First-principles data

compound & symmetry & system & method & remark & mean atomic volume [Å3/atom] & experiment \\
\hline
MoNb & Pm$\bar{3}$m, cubic & 1/1 SL & r²SCAN & - & 17 & - \\
Fe$_3$VN & P4/mmm, tetragonal & - & r²SCAN & - & 11 & - \\
L12 Al$_3$Lu & - & - & r²SCAN & - & 18 & - \\
RbNbF6 & R-3 & - & r²SCAN0 & - & 16 & - \\
Zn$_4$TeO$_3$ & P$\bar{4}$3m, cubic & - & PET-OMAD-S (machine-learned potential) & - & 15 & - \\
Hf2TiCrN4 & P2/m & +3% biaxial strain in the (100) plane & PBE & - & 11 & - \\
Al$_3$Cu & Cmmm, orthorhombic & - & WC & - & 15 & - \\
AlMgKP$_2$ & I$\bar{4}$m2, tetragonal & - & LAK & - & 24 & - \\
PtZn$_2$Cl$_8$ & P$\bar{3}$, trigonal & - & rev-vdW-DF2 & - & 25 & - \\
Pt$_4$KP$_2$ & Cmmm, orthorhombic & - & r²SCAN & - & 19 & - \\
CsErSSe$_3$ & Aem2 & - & PBEsol & not the ground state & 27 & - \\
L12 Pd$_3$Ti & - & -1.6% uniaxial deformation along [001] & LDA & - & 14 & unstrained Pd3Ti (Pm-3m): volume = 13.94 Å³/atom (diffraction) \\